Q: What does r2SCAN+rVV10, harmonic give for Ga$_{15}$BiSb$_{16}$ (space group No. 217) (element: Bi)?
A: The ratio of upper to lower edge energy of the lowest-energy phonon gap with the r2SCAN meta-GGA (taken as 1 if gapless) is 1.15, the DFT-r2SCAN zero point energy is 26.1 meV/atom, the lattice vibrational entropy (r2SCAN, T = 298 K) is 1258 J/(mol K), the average vibrational frequency of Bi (r2SCAN) is 85 cm^-1, the mean force constant of Bi (r2SCAN) is 121 N/m and the RMS displacement of Bi along one axis at 0 K (r2SCAN) is 0.0388 Å.

Task: estimate the r2SCAN, harmonic result for LiBC (space group P63/mmc).
Answer: ratio of upper to lower edge energy of the lowest-energy phonon gap with the r2SCAN meta-GGA (taken as 1 if gapless) 1, DFT-r2SCAN zero point energy 118.4 meV/atom and lattice vibrational entropy (r2SCAN, T = 298 K) 24.9 J/(mol K)

In experiments on BeSO4 (I-4), the standard entropy is 77.88 J/(mol K) (298.15 K, evaluated compilation).
Q: What does r2SCAN+rVV10, harmonic give for anhydrous beryllium sulfate (BeSO4) (space group No. 148)?
A: The ratio of upper to lower edge energy of the lowest-energy phonon gap with the r2SCAN meta-GGA (taken as 1 if gapless) is 1.38, the DFT-r2SCAN zero point energy is 111.4 meV/atom and the lattice vibrational entropy (r2SCAN, T = 298 K) is 75.0 J/(mol K).

Q: What does r2SCAN+rVV10, harmonic give for Li2ZnS2 (space group P3m1)?
A: The ratio of upper to lower edge energy of the lowest-energy phonon gap with the r2SCAN meta-GGA (taken as 1 if gapless) is 1.16, the DFT-r2SCAN zero point energy is 46.7 meV/atom and the lattice vibrational entropy (r2SCAN, T = 298 K) is 125.5 J/(mol K).

Task: estimate the r2SCAN, harmonic result for Sc2Pd4SnGe (space group P4/mmm).
Answer: ratio of upper to lower edge energy of the lowest-energy phonon gap with the r2SCAN meta-GGA (taken as 1 if gapless) 1.16, DFT-r2SCAN zero point energy 23.2 meV/atom and lattice vibrational entropy (r2SCAN, T = 298 K) 332.0 J/(mol K)

Task: estimate the r2SCAN, harmonic result for CoMn$_{3}$N$_{4}$ (space group No. 12).
Answer: ratio of upper to lower edge energy of the lowest-energy phonon gap with the r2SCAN meta-GGA (taken as 1 if gapless) 1, DFT-r2SCAN zero point energy 59.8 meV/atom, lattice vibrational entropy (r2SCAN, T = 298 K) 148.0 J/(mol K) and volumetric lattice heat capacity C$_{V}$/V at 298 K from r2SCAN harmonic phonons 3.82 MJ/(m³·K)

In experiments on Ge3N4 (phase not stated), the standard entropy is 167 J/(mol K) (298 K).
Q: What does r2SCAN, harmonic give for β-trigermanium tetranitride (Ge3N4) (space group No. 176)?
A: The ratio of upper to lower edge energy of the lowest-energy phonon gap with the r2SCAN meta-GGA (taken as 1 if gapless) is 1.62, the DFT-r2SCAN zero point energy is 88.5 meV/atom and the lattice vibrational entropy (r2SCAN, T = 298 K) is 105.0 J/(mol K).

In experiments on GeI2 (P-3m1), the standard entropy is 134.09 J/(mol K) (298 K).
Q: What does r2SCAN+rVV10, harmonic give for GeI2 (space group R-3m)?
A: The ratio of upper to lower edge energy of the lowest-energy phonon gap with the r2SCAN meta-GGA (taken as 1 if gapless) is 1, the DFT-r2SCAN zero point energy is 15.0 meV/atom and the lattice vibrational entropy (r2SCAN, T = 298 K) is 153.6 J/(mol K).

Q: What does r2SCAN, harmonic give for Pa$_{2}$BeB$_{10}$ (space group No. 65)?
A: The ratio of upper to lower edge energy of the lowest-energy phonon gap with the r2SCAN meta-GGA (taken as 1 if gapless) is 1.88, the DFT-r2SCAN zero point energy is 105.7 meV/atom and the lattice vibrational entropy (r2SCAN, T = 298 K) is 161 J/(mol K).

Q: What does r2SCAN, harmonic give for Hf2SnP (space group P63/mmc)?
A: The ratio of upper to lower edge energy of the lowest-energy phonon gap with the r2SCAN meta-GGA (taken as 1 if gapless) is 1.14, the DFT-r2SCAN zero point energy is 32.7 meV/atom and the lattice vibrational entropy (r2SCAN, T = 298 K) is 141.6 J/(mol K).

Q: What does r2SCAN+rVV10, harmonic give for Ge10Se3 (space group Im-3)?
A: The ratio of upper to lower edge energy of the lowest-energy phonon gap with the r2SCAN meta-GGA (taken as 1 if gapless) is 1.03, the DFT-r2SCAN zero point energy is 33.0 meV/atom and the lattice vibrational entropy (r2SCAN, T = 298 K) is 437 J/(mol K).

Q: What does r2SCAN, harmonic give for ordered Mg$_{0.5}$Zn$_{0.5}$Hf$_{0.5}$Ti$_{0.5}$Al$_{2}$ (space group No. 25)?
A: The ratio of upper to lower edge energy of the lowest-energy phonon gap with the r2SCAN meta-GGA (taken as 1 if gapless) is 1, the DFT-r2SCAN zero point energy is 42.7 meV/atom and the lattice vibrational entropy (r2SCAN, T = 298 K) is 103.2 J/(mol K).

Q: What does r2SCAN, harmonic give for MgZr$_{5}$Ru$_{6}$ (space group No. 71)?
A: The ratio of upper to lower edge energy of the lowest-energy phonon gap with the r2SCAN meta-GGA (taken as 1 if gapless) is 1.05, the DFT-r2SCAN zero point energy is 33.5 meV/atom and the lattice vibrational entropy (r2SCAN, T = 298 K) is 366 J/(mol K).

Q: What does r2SCAN+rVV10, harmonic give for Sc$_{4}$Bi$_{3}$Se (space group No. 123) (element: Se)?
A: The ratio of upper to lower edge energy of the lowest-energy phonon gap with the r2SCAN meta-GGA (taken as 1 if gapless) is 1.09, the DFT-r2SCAN zero point energy is 25.0 meV/atom, the lattice vibrational entropy (r2SCAN, T = 298 K) is 315.2 J/(mol K), the average vibrational frequency of Se (r2SCAN) is 125 cm^-1, the mean force constant of Se (r2SCAN) is 80 N/m and the RMS displacement of Se along one axis at 0 K (r2SCAN) is 0.0439 Å.

Task: estimate the r2SCAN, harmonic result for Zr$_{2}$Ag$_{5}$B$_{2}$ (space group No. 164) (element: Ag).
Answer: ratio of upper to lower edge energy of the lowest-energy phonon gap with the r2SCAN meta-GGA (taken as 1 if gapless) 1.92, DFT-r2SCAN zero point energy 43.6 meV/atom, lattice vibrational entropy (r2SCAN, T = 298 K) 310.5 J/(mol K), average vibrational frequency of Ag (r2SCAN) 88 cm^-1, mean force constant of Ag (r2SCAN) 57 N/m and RMS displacement of Ag along one axis at 0 K (r2SCAN) 0.0463 Å

Task: estimate the r2SCAN, harmonic result for BeCN$_{2}$ (space group No. 36).
Answer: ratio of upper to lower edge energy of the lowest-energy phonon gap with the r2SCAN meta-GGA (taken as 1 if gapless) 1.02, DFT-r2SCAN zero point energy 143.0 meV/atom and lattice vibrational entropy (r2SCAN, T = 298 K) 26.0 J/(mol K)

Task: estimate the r2SCAN, harmonic result for La$_{8}$Ge$_{5}$S (space group No. 82) (element: S).
Answer: ratio of upper to lower edge energy of the lowest-energy phonon gap with the r2SCAN meta-GGA (taken as 1 if gapless) 1.18, DFT-r2SCAN zero point energy 19.9 meV/atom, lattice vibrational entropy (r2SCAN, T = 298 K) 615 J/(mol K), average vibrational frequency of S (r2SCAN) 160 cm^-1, mean force constant of S (r2SCAN) 55 N/m and RMS displacement of S along one axis at 0 K (r2SCAN) 0.0643 Å

Q: What does r2SCAN, harmonic give for Ti$_{2}$V$_{2}$C$_{3}$ (space group No. 12)?
A: The ratio of upper to lower edge energy of the lowest-energy phonon gap with the r2SCAN meta-GGA (taken as 1 if gapless) is 1.38, the DFT-r2SCAN zero point energy is 81.3 meV/atom and the lattice vibrational entropy (r2SCAN, T = 298 K) is 95.2 J/(mol K).

Q: What does r2SCAN, harmonic give for YScSe$_{3}$ (space group No. 62)?
A: The ratio of upper to lower edge energy of the lowest-energy phonon gap with the r2SCAN meta-GGA (taken as 1 if gapless) is 1, the DFT-r2SCAN zero point energy is 27.6 meV/atom and the lattice vibrational entropy (r2SCAN, T = 298 K) is 183.5 J/(mol K).

Q: What does r2SCAN+rVV10, harmonic give for CuCd$_{2}$InS$_{4}$ (space group No. 121)?
A: The ratio of upper to lower edge energy of the lowest-energy phonon gap with the r2SCAN meta-GGA (taken as 1 if gapless) is 1.56, the DFT-r2SCAN zero point energy is 34.2 meV/atom and the lattice vibrational entropy (r2SCAN, T = 298 K) is 277.6 J/(mol K).

Q: What does r2SCAN+rVV10, harmonic give for Ba2BiF2 (space group I4/mmm)?
A: The ratio of upper to lower edge energy of the lowest-energy phonon gap with the r2SCAN meta-GGA (taken as 1 if gapless) is 1.36, the DFT-r2SCAN zero point energy is 26.4 meV/atom and the lattice vibrational entropy (r2SCAN, T = 298 K) is 200.0 J/(mol K).

Task: estimate the r2SCAN, harmonic result for Na$_{2}$AlRhO$_{4}$ (space group No. 12).
Answer: ratio of upper to lower edge energy of the lowest-energy phonon gap with the r2SCAN meta-GGA (taken as 1 if gapless) 1, DFT-r2SCAN zero point energy 71.0 meV/atom and lattice vibrational entropy (r2SCAN, T = 298 K) 126.4 J/(mol K)

Task: estimate the r2SCAN, harmonic result for BiNaRb2F6 (space group P21/c) (element: F).
Answer: ratio of upper to lower edge energy of the lowest-energy phonon gap with the r2SCAN meta-GGA (taken as 1 if gapless) 1.13, DFT-r2SCAN zero point energy 30.2 meV/atom, lattice vibrational entropy (r2SCAN, T = 298 K) 386 J/(mol K), centroid of the r2SCAN partial phonon DOS of F 194 cm^-1 and mean force constant of F (r2SCAN) 60 N/m

Task: estimate the r2SCAN, harmonic result for InAl$_{2}$N$_{3}$ (space group No. 36).
Answer: ratio of upper to lower edge energy of the lowest-energy phonon gap with the r2SCAN meta-GGA (taken as 1 if gapless) 1.23, DFT-r2SCAN zero point energy 86.2 meV/atom and lattice vibrational entropy (r2SCAN, T = 298 K) 83.4 J/(mol K)

Task: estimate the r2SCAN+rVV10, harmonic result for ScZr$_{2}$Ti$_{3}$CuTe$_{2}$ (space group No. 38) (element: Te).
Answer: ratio of upper to lower edge energy of the lowest-energy phonon gap with the r2SCAN meta-GGA (taken as 1 if gapless) 1, DFT-r2SCAN zero point energy 33.2 meV/atom, lattice vibrational entropy (r2SCAN, T = 298 K) 279.9 J/(mol K), average vibrational frequency of Te (r2SCAN) 144 cm^-1, mean force constant of Te (r2SCAN) 176 N/m and RMS displacement of Te along one axis at 0 K (r2SCAN) 0.0325 Å

Task: estimate the r2SCAN+rVV10, harmonic result for CsAgHfSe$_{2}$S (space group No. 11).
Answer: ratio of upper to lower edge energy of the lowest-energy phonon gap with the r2SCAN meta-GGA (taken as 1 if gapless) 1.07, DFT-r2SCAN zero point energy 24.9 meV/atom and lattice vibrational entropy (r2SCAN, T = 298 K) 245.4 J/(mol K)

Task: estimate the r2SCAN, harmonic result for LaPd3Se4 (space group Pm-3n).
Answer: ratio of upper to lower edge energy of the lowest-energy phonon gap with the r2SCAN meta-GGA (taken as 1 if gapless) 1, DFT-r2SCAN zero point energy 25.6 meV/atom and lattice vibrational entropy (r2SCAN, T = 298 K) 311.2 J/(mol K)

Experiment gives BaSe (cubic, Fm-3m) a standard entropy of 91 J/(mol K).
Task: estimate the r2SCAN+rVV10, harmonic result for BaSe (space group Pm-3m).
Answer: ratio of upper to lower edge energy of the lowest-energy phonon gap with the r2SCAN meta-GGA (taken as 1 if gapless) 1, DFT-r2SCAN zero point energy 16.9 meV/atom and lattice vibrational entropy (r2SCAN, T = 298 K) 95.6 J/(mol K)

Task: estimate the r2SCAN+rVV10, harmonic result for Y5SbTe4 (space group I4/m) (element: Te).
Answer: ratio of upper to lower edge energy of the lowest-energy phonon gap with the r2SCAN meta-GGA (taken as 1 if gapless) 1, DFT-r2SCAN zero point energy 21.3 meV/atom, lattice vibrational entropy (r2SCAN, T = 298 K) 425 J/(mol K), average vibrational frequency of Te (r2SCAN) 113 cm^-1, mean force constant of Te (r2SCAN) 110 N/m and RMS displacement of Te along one axis at 0 K (r2SCAN) 0.0382 Å

Task: estimate the r2SCAN+rVV10, harmonic result for Ag$_{2}$WSe$_{4}$ (space group No. 121) (element: Ag).
Answer: ratio of upper to lower edge energy of the lowest-energy phonon gap with the r2SCAN meta-GGA (taken as 1 if gapless) 1.15, DFT-r2SCAN zero point energy 25.7 meV/atom, lattice vibrational entropy (r2SCAN, T = 298 K) 291.2 J/(mol K), average vibrational frequency of Ag (r2SCAN) 92 cm^-1, vdW-corrected r2SCAN mean force constant ⟨k⟩ of Ag atoms 73 N/m and RMS displacement of Ag along one axis at 0 K (r2SCAN) 0.0516 Å

Task: estimate the r2SCAN+rVV10, harmonic result for CuMg$_{2}$InTe$_{4}$ (space group No. 121) (element: Cu).
Answer: ratio of upper to lower edge energy of the lowest-energy phonon gap with the r2SCAN meta-GGA (taken as 1 if gapless) 1.09, DFT-r2SCAN zero point energy 25.8 meV/atom, lattice vibrational entropy (r2SCAN, T = 298 K) 325.6 J/(mol K), average vibrational frequency of Cu (r2SCAN) 115 cm^-1, mean force constant of Cu (r2SCAN) 57 N/m and RMS displacement of Cu along one axis at 0 K (r2SCAN) 0.0553 Å

Q: What does r2SCAN, harmonic give for Ti$_{3}$NbN$_{4}$ (space group No. 139)?
A: The ratio of upper to lower edge energy of the lowest-energy phonon gap with the r2SCAN meta-GGA (taken as 1 if gapless) is 1.73, the DFT-r2SCAN zero point energy is 68.3 meV/atom and the lattice vibrational entropy (r2SCAN, T = 298 K) is 137.6 J/(mol K).